Simulation summary

| Compound | Symmetry | Case | Functional | Remark | Result | experiment |
|---|---|---|---|---|---|---|
| Na2TmReN4 | Pmn21, orthorhombic | - | DFT (r2SCAN) | 4f levels left out | energy above hull 28 meV/atom; density 6.03 g/cm³; formation energy with spin-orbit coupling -0.815 eV/atom | - |
| KScO2 | R-3m, rhombohedral | F substitutional on O, under the most favorable growth conditions for the defect | r2SCAN with HSE06 band edges | further charges may be stable | formation energy with Fermi level at valence band top (charge +1) -2.92 eV; formation energy with Fermi level at valence band top (charge 0) 2.03 eV | - |
| Na2HgGeSe4 | I-42m, tetragonal | - | DFT (PBEsol) | without LO-TO splitting | highest zone-center phonon 267 cm-1 | - |
| Cd2Sn2AsP3 | C2, monoclinic | for T = 300 K | r2SCAN+rVV10 | - | frequency below which heat is carried in 100 nm grains (50%) 50 cm-1; frequency below which heat is carried in 100 nm grains (90%) 115 cm-1 | - |
| Cd12Ge17B8O58 | P-4 | - | optB88-vdW | - | volume 11.3 Å³/atom | volume 11.02 Å³/atom (293 K, diffraction) |
| iridium diphosphide | P21/c, monoclinic | - | DFT (r2SCAN) | - | formation energy -0.83 eV/atom | - |
| Cs3Ce2YS6 | C2/m | - | r2SCAN+rVV10 | - | volume 30.5 Å³/atom | - |
| FrYS2 | P63/mmc | - | r2SCAN+rVV10 | - | volume 29.4 Å³/atom | - |
| La6Sn2SbTe3 | C2/m, monoclinic | - | r2SCAN+rVV10 | - | nearest neighbours (La–Sn) 3.19 Å; nearest neighbours (La–Sb) 3.23 Å; nearest neighbours (La–Te) 3.30 Å | - |
| C15 PuCo2 | - | - | DFT (r2SCAN) | - | theoretical band gap with spin-orbit coupling 0.00 eV | - |
| GeS(100) (Pnma) covered by LaP(100) (Fm-3m) | - | - | r2SCAN+rVV10 | - | work of separation 0.828 J/m²; shortest distance across 2.53 Å; interface dipole -0.879 eV | - |
| Sr5Ga2Bi | I4/mcm, tetragonal | - | DFT (r2SCAN) | - | net spin moment (with spin-orbit coupling) 2.24 μB per formula unit | - |
| Ba2LaTeO6 | I4/m, tetragonal | - | DFT (r2SCAN) | - | electrons per atom (filled shells, Ba 5p) 5.9; band centre from the Fermi level (filled shells, Ba 5p) -13.85 eV; electrons per atom (filled shells, La 5d) 1.3; band centre from the Fermi level (filled shells, La 5d) -5.02 eV; electrons per atom (filled shells, La 4f) 0.3; band centre from the Fermi level (filled shells, La 4f) -4.16 eV | - |
| Mn2AuCuN | P4/mmm, tetragonal | - | hybrid DFT (HSE06) | doubtful: it includes the strain energy of another functional's geometry | formation energy -0.19 eV/atom | - |
| Mn4NiC2As | P-6m2 | - | HISS | - | density of states within about 0.2 eV of the Fermi level 0.339 states/eV per atom; spin polarisation near the Fermi level 25.20 %; largest spin moment on one atom 3.847 μB | - |
| Ti2TcGa | P4/mmm, tetragonal | - | DFT (r2SCAN) | - | nearest neighbours (Ti–Tc) 2.67 Å; nearest neighbours (Ti–Ga) 2.74 Å | - |
| TmWO4Cl | P-1, triclinic | for T = 300 K | DFT (r2SCAN) | - | cubic forces at classical thermal displacements percent of harmonic 14; four phonon percent of heat carrying phonons scattering 13; tunnelling percent of conductivity 10 | - |
| TiMnIr2 | Fm-3m, cubic | - | DFT (r2SCAN) | - | absorption of a small sphere in water (400 to 700 nm) 7.5 μm²/μm³; absorption of a small sphere in water (700 to 1350 nm) 3.5 μm²/μm³ | - |
| (HfO2)0.57(BaO)0.43 glass | - | - | r2SCAN+rVV10 | a learned potential made the glass | mean Born charge (Ba) 2.74 e; mean Born charge (Hf) 4.48 e; mean Born charge (O) -2.38 e | - |
| Li2UZrO6 | R3, rhombohedral | - | r2SCAN + spin-orbit coupling | - | valence spin splitting 73 meV; conduction spin splitting 18 meV; conduction spin splitting coefficient α 0.08 eV Å | - |
| KGeON | Pca21, orthorhombic | - | DFT (r2SCAN) | signs depend on the cell's orientation | ions' part of the Pockels coefficient (r33) 0.15 pm/V; ions' part of the Pockels coefficient (r13) 0.34 pm/V; ions' part of the Pockels coefficient (r51) 0.16 pm/V; ions' part of the Pockels coefficient (r23) 0.16 pm/V; ions' part of the Pockels coefficient (r42) 0.18 pm/V | - |
| cubic perovskite BaMoO3 | Pm-3m | double counting: following, bands: r2scan, kelvin: 600 | r2SCAN+DMFT at 600 K | - | magnetic ions' share of the states at the poorer edge of the gap by DMFT, taken as 0 if there is no gap or a wide band sets it 0.00 % | - |
| GaGeTe/PtSeTe bilayer | - | - | r2SCAN+rVV10 | - | binding energy 13.2 meV/Å²; spacing 3.90 Å; interface dipole -0.0775 eV | - |
| C10H14NO5P | P21, monoclinic | - | r2SCAN + spin-orbit coupling | - | r2SCAN gap with the coupling 3.93 eV | - |